Task: estimate the DFT-PBEsol result for YAu2Sn (space group Fm-3m).
Answer: lowest optical phonon at the zone centre (negative if imaginary) 73.76 cm⁻¹, mean linear thermal expansion coefficient at 300 K 14.94 10⁻⁶/K, mean Grüneisen parameter at 300 K 2.369, heat capacity at constant pressure at 300 K 102.04 J/(mol K) and entropy at 298.15 K 201.92 J/(mol K)

Q: What does DFT-PBEsol give for NiCu2Hg (space group P4/mmm)?
A: The lowest optical phonon at the zone centre (negative if imaginary) is 105.7 cm⁻¹, the mean linear thermal expansion coefficient at 300 K is 15.32 10⁻⁶/K, the mean Grüneisen parameter at 300 K is 2.381, the heat capacity at constant pressure at 300 K is 99.48 J/(mol K) and the entropy at 298.15 K is 147.04 J/(mol K).

Q: What does DFT-PBEsol give for TaP (space group I41md) (under 8 GPa)?
A: The lowest optical phonon at the zone centre (negative if imaginary) is 150.0 cm⁻¹, the mean linear thermal expansion coefficient at 300 K is 4.279 10⁻⁶/K, the mean Grüneisen parameter at 300 K is 1.360, the heat capacity at constant pressure at 300 K is 42.64 J/(mol K) and the entropy at 298.15 K is 46.04 J/(mol K).

Q: What does DFT (LDA) give for hexagonal close-packed Mg?
A: The lowest optical phonon at the zone centre (negative if imaginary) is 130.4 cm⁻¹, the mean linear thermal expansion coefficient at 300 K is 23.25 10⁻⁶/K, the thermal expansion coefficient across the c axis at 300 K is 22.36 10⁻⁶/K, the thermal expansion coefficient along the c axis at 300 K is 25.04 10⁻⁶/K, the mean Grüneisen parameter at 300 K is 1.529 and the heat capacity at constant pressure at 300 K is 24.47 J/(mol K).
Experimentally, it has a linear thermal expansion coefficient of 25 10⁻⁶/K (fibre), a linear thermal expansion coefficient of 26.1 10⁻⁶/K (hcp, single crystal, in the basal plane, 293 to 373 K, direct dilatometry), a linear thermal expansion coefficient of 27 10⁻⁶/K (hcp, along c, 288 to 308 K), a Grüneisen parameter of 1.55 (hcp, 293 K) and a heat capacity of 24.89 J/(mol K) (near room temperature).

Task: estimate the PET-OMAD-S (machine-learned potential) result for hexagonal close-packed Ru.
Answer: lowest optical phonon at the zone centre (negative if imaginary) 207.0 cm⁻¹, mean linear thermal expansion coefficient at 300 K 5.768 10⁻⁶/K, thermal expansion coefficient across the c axis at 300 K 3.927 10⁻⁶/K, thermal expansion coefficient along the c axis at 300 K 9.448 10⁻⁶/K, mean Grüneisen parameter at 300 K 1.966 and heat capacity at constant pressure at 300 K 23.18 J/(mol K)
In the lab, it shows a linear thermal expansion coefficient of 6.4 10⁻⁶/K (hcp), a linear thermal expansion coefficient of 6.7 10⁻⁶/K (hcp, in the basal plane, 300 K), a linear thermal expansion coefficient of 8.8 10⁻⁶/K (hexagonal, along c, 323 K) and a heat capacity of 24.06 J/(mol K) (hcp, 298 K).

Task: estimate the PET-OMAD-S (machine-learned potential) result for CaTiO3 (space group R-3).
Answer: lowest optical phonon at the zone centre (negative if imaginary) 178.9 cm⁻¹, mean linear thermal expansion coefficient at 300 K 7.578 10⁻⁶/K, mean Grüneisen parameter at 300 K 1.175, heat capacity at constant pressure at 300 K 97.30 J/(mol K) and entropy at 298.15 K 90.15 J/(mol K)
In the lab, CaTiO3 (Pnma) shows a linear thermal expansion coefficient of 13.04 10⁻⁶/K (298 to 773 K) and a heat capacity of 97.6 J/(mol K) (298 K). In the lab, CaTiO3 (orthorhombic perovskite, Pnma) shows a Grüneisen parameter of 1.7 (293 K). In the lab, CaTiO3 (perovskite, Pnma) shows a standard entropy of 22.4 cal/(mol K) (298.15 K).

Task: estimate the PET-OMAD-S (machine-learned potential) result for InB3P4 (space group P-4m2).
Answer: lowest optical phonon at the zone centre (negative if imaginary) 99.35 cm⁻¹, mean linear thermal expansion coefficient at 300 K 3.749 10⁻⁶/K, mean Grüneisen parameter at 300 K 0.686, heat capacity at constant pressure at 300 K 141.28 J/(mol K) and entropy at 298.15 K 130.24 J/(mol K)

Q: What does DFT-PBEsol give for alpha-Ta2C (space group P-3m1)?
A: The lowest optical phonon at the zone centre (negative if imaginary) is 128.8 cm⁻¹, the mean linear thermal expansion coefficient at 300 K is 4.194 10⁻⁶/K, the thermal expansion coefficient across the c axis at 300 K is 4.353 10⁻⁶/K, the thermal expansion coefficient along the c axis at 300 K is 3.876 10⁻⁶/K, the mean Grüneisen parameter at 300 K is 1.417 and the heat capacity at constant pressure at 300 K is 59.91 J/(mol K).
As measured, it has a linear thermal expansion coefficient of 7.8 10⁻⁶/K and a heat capacity of 60.95 J/(mol K) (298.15 K).

Task: estimate the PET-OMAD-S (machine-learned potential) result for monoclinic ZrO2 (space group P21/c) (at 3 GPa).
Answer: lowest optical phonon at the zone centre (negative if imaginary) 150.4 cm⁻¹, mean linear thermal expansion coefficient at 300 K 5.701 10⁻⁶/K, mean Grüneisen parameter at 300 K 0.948, heat capacity at constant pressure at 300 K 56.67 J/(mol K) and entropy at 298.15 K 49.68 J/(mol K)
When ZrO2 (P21/c) at ambient pressure is measured, the heat capacity is 56.19 J/(mol K) (298.15 K, evaluated compilation). When ZrO2 (baddeleyite, P21/c) at ambient pressure is measured, the standard entropy is 50.4 J/(mol K). When ZrO2 (monoclinic, P21/c) at ambient pressure is measured, the linear thermal expansion coefficient is 8 10⁻⁶/K (298 to 1353 K).

Task: estimate the DFT-PBEsol result for ZrSiO4 (space group I41/amd) (at 5 GPa).
Answer: lowest optical phonon at the zone centre (negative if imaginary) 106.7 cm⁻¹, mean linear thermal expansion coefficient at 300 K 2.028 10⁻⁶/K, mean Grüneisen parameter at 300 K 0.573, heat capacity at constant pressure at 300 K 99.72 J/(mol K) and entropy at 298.15 K 84.96 J/(mol K)
Measurements on ZrSiO4 (I41/amd) at ambient pressure find a heat capacity of 98.7 J/(mol K) (298.15 K, evaluated compilation). Measurements on ZrSiO4 (zircon, I41/amd) at ambient pressure find a linear thermal expansion coefficient of 4 10⁻⁶/K (ceramic, mean), a Grüneisen parameter of 1.071 (298 K) and a standard entropy of 84 J/(mol K) (298 K).

Q: What does PET-OMAD-S (machine-learned potential) give for Cs2HgO2 (space group I4/mmm)?
A: The lowest optical phonon at the zone centre (negative if imaginary) is 50.32 cm⁻¹, the mean linear thermal expansion coefficient at 300 K is 28.20 10⁻⁶/K, the thermal expansion coefficient across the c axis at 300 K is 38.91 10⁻⁶/K, the thermal expansion coefficient along the c axis at 300 K is 6.771 10⁻⁶/K, the mean Grüneisen parameter at 300 K is 1.360 and the heat capacity at constant pressure at 300 K is 118.05 J/(mol K).

Q: What does DFT-PBEsol give for xenotime YPO4 (space group I41/amd)?
A: The lowest optical phonon at the zone centre (negative if imaginary) is 112.2 cm⁻¹, the mean linear thermal expansion coefficient at 300 K is 4.626 10⁻⁶/K, the thermal expansion coefficient across the c axis at 300 K is 4.333 10⁻⁶/K, the thermal expansion coefficient along the c axis at 300 K is 5.211 10⁻⁶/K, the mean Grüneisen parameter at 300 K is 0.846 and the heat capacity at constant pressure at 300 K is 100.62 J/(mol K).
In experiments on YPO4 (I41/amd), the linear thermal expansion coefficient is 5.4 10⁻⁶/K (xenotime, high-temperature XRD), the linear thermal expansion coefficient is 6.2 10⁻⁶/K (zircon, 293 to 1273 K, dilatometer), the linear thermal expansion coefficient is 6 10⁻⁶/K (zircon, along c, 293 to 1293 K, high-temperature XRD) and the heat capacity is 99.24 J/(mol K) (298.15 K, experimental value quoted from Gavrichev et al. 2010).

Task: estimate the DFT-PBEsol result for NbSb2 (space group C2/m).
Answer: lowest optical phonon at the zone centre (negative if imaginary) 94.26 cm⁻¹, mean linear thermal expansion coefficient at 300 K 7.714 10⁻⁶/K, mean Grüneisen parameter at 300 K 1.392, heat capacity at constant pressure at 300 K 72.21 J/(mol K) and entropy at 298.15 K 103.02 J/(mol K)

Task: estimate the DFT-PBEsol result for YRu2Si2 (space group I4/mmm).
Answer: lowest optical phonon at the zone centre (negative if imaginary) 142.3 cm⁻¹, mean linear thermal expansion coefficient at 300 K 6.635 10⁻⁶/K, mean Grüneisen parameter at 300 K 1.433, heat capacity at constant pressure at 300 K 112.20 J/(mol K) and entropy at 298.15 K 132.25 J/(mol K)

Q: What does PET-OMAD-S (machine-learned potential) give for scheelite ZrGeO4?
A: The lowest optical phonon at the zone centre (negative if imaginary) is 158.4 cm⁻¹, the mean linear thermal expansion coefficient at 300 K is 4.936 10⁻⁶/K, the mean Grüneisen parameter at 300 K is 1.099, the heat capacity at constant pressure at 300 K is 109.50 J/(mol K) and the entropy at 298.15 K is 97.20 J/(mol K).

Task: estimate the PET-OMAD-S (machine-learned potential) result for wurtzite ZnS (space group P63mc).
Answer: lowest optical phonon at the zone centre (negative if imaginary) 71.43 cm⁻¹, mean linear thermal expansion coefficient at 300 K 8.506 10⁻⁶/K, thermal expansion coefficient across the c axis at 300 K 8.646 10⁻⁶/K, thermal expansion coefficient along the c axis at 300 K 8.226 10⁻⁶/K, mean Grüneisen parameter at 300 K 0.984 and heat capacity at constant pressure at 300 K 45.34 J/(mol K)
Experimentally, ZnS (P63mc) has a linear thermal expansion coefficient of 6.2 10⁻⁶/K (wurtzite 2H, 298 K, average coefficient). Experimentally, ZnS (phase not stated) has a Grüneisen parameter of 0.75 (high-temperature value, thermal expansion) and a heat capacity of 11 cal/(mol K).

Q: What does DFT-PBEsol give for TiCu (space group Pnma)?
A: The lowest optical phonon at the zone centre (negative if imaginary) is 53.10 cm⁻¹, the mean linear thermal expansion coefficient at 300 K is 12.63 10⁻⁶/K, the mean Grüneisen parameter at 300 K is 1.697, the heat capacity at constant pressure at 300 K is 49.32 J/(mol K) and the entropy at 298.15 K is 66.18 J/(mol K).

Q: What does DFT-PBEsol give for WRu2Al (space group Fm-3m)?
A: The lowest optical phonon at the zone centre (negative if imaginary) is 147.3 cm⁻¹, the mean linear thermal expansion coefficient at 300 K is 7.725 10⁻⁶/K, the mean Grüneisen parameter at 300 K is 2.309, the heat capacity at constant pressure at 300 K is 96.12 J/(mol K) and the entropy at 298.15 K is 125.96 J/(mol K).

Task: estimate the DFT-PBEsol result for Heusler ScCu2In (space group Fm-3m).
Answer: lowest optical phonon at the zone centre (negative if imaginary) 123.4 cm⁻¹, mean linear thermal expansion coefficient at 300 K 14.76 10⁻⁶/K, mean Grüneisen parameter at 300 K 1.950, heat capacity at constant pressure at 300 K 98.68 J/(mol K) and entropy at 298.15 K 146.40 J/(mol K)

Task: estimate the DFT-PBEsol result for Cu2TlS2 (space group I4/mmm).
Answer: lowest optical phonon at the zone centre (negative if imaginary) 36.10 cm⁻¹, mean linear thermal expansion coefficient at 300 K 27.75 10⁻⁶/K, mean Grüneisen parameter at 300 K 1.913, heat capacity at constant pressure at 300 K 125.70 J/(mol K) and entropy at 298.15 K 202.85 J/(mol K)

Q: What does DFT-PBEsol give for delafossite CuGaO2 (space group R-3m)?
A: The lowest optical phonon at the zone centre (negative if imaginary) is 130.6 cm⁻¹, the mean linear thermal expansion coefficient at 300 K is 6.898 10⁻⁶/K, the thermal expansion coefficient across the c axis at 300 K is 9.273 10⁻⁶/K, the thermal expansion coefficient along the c axis at 300 K is 2.148 10⁻⁶/K, the mean Grüneisen parameter at 300 K is 1.107 and the heat capacity at constant pressure at 300 K is 78.16 J/(mol K).

Task: estimate the DFT-PBEsol result for ZrNi2Al (space group Fm-3m).
Answer: lowest optical phonon at the zone centre (negative if imaginary) 99.51 cm⁻¹, mean linear thermal expansion coefficient at 300 K 11.18 10⁻⁶/K, mean Grüneisen parameter at 300 K 1.959, heat capacity at constant pressure at 300 K 97.00 J/(mol K) and entropy at 298.15 K 131.64 J/(mol K)

Task: estimate the PET-OMAD-S (machine-learned potential) result for half-Heusler LiInSi.
Answer: lowest optical phonon at the zone centre (negative if imaginary) 242.8 cm⁻¹, mean linear thermal expansion coefficient at 300 K 17.69 10⁻⁶/K, mean Grüneisen parameter at 300 K 1.437, heat capacity at constant pressure at 300 K 69.39 J/(mol K) and entropy at 298.15 K 88.77 J/(mol K)

Q: What does PET-OMAD-S (machine-learned potential) give for RhAl3 (space group Pm-3m)?
A: The lowest optical phonon at the zone centre (negative if imaginary) is 130.5 cm⁻¹, the mean linear thermal expansion coefficient at 300 K is 14.19 10⁻⁶/K, the mean Grüneisen parameter at 300 K is 2.218, the heat capacity at constant pressure at 300 K is 92.24 J/(mol K) and the entropy at 298.15 K is 113.52 J/(mol K).